Simulation summary

formula  symmetry  theory  result  experimental value
beta-GaO(OH)  -  r2SCAN+rVV10  volume 7.8 Å³/atom  GaO(OH) (Pnma): volume 8.19 Å³/atom (diffraction)
orthorhombic samarium cobalt germanide SmCoGe2  Cmcm, orthorhombic  r2SCAN  mean phonon frequency (Sm) 103 cm-1; mean phonon frequency (Co) 206 cm-1; mean phonon frequency (Ge) 165 cm-1  -